As measured, ScIr (Pm-3m) has a volume of 16.48 Å³/atom (diffraction). first-order quasi-harmonic phonons in HSE06 (with r2SCAN's k-mesh correction) predicts that B2 ScIr (space group #221) has a mean atomic volume at 300 K from the HSE06 hybrid functional with lattice vibrations included of 16.58 Å³ per atom and a fraction of the positive contribution to thermal expansion canceled by modes with negative Grüneisen parameters at 300 K (HSE06) of 0.00 %.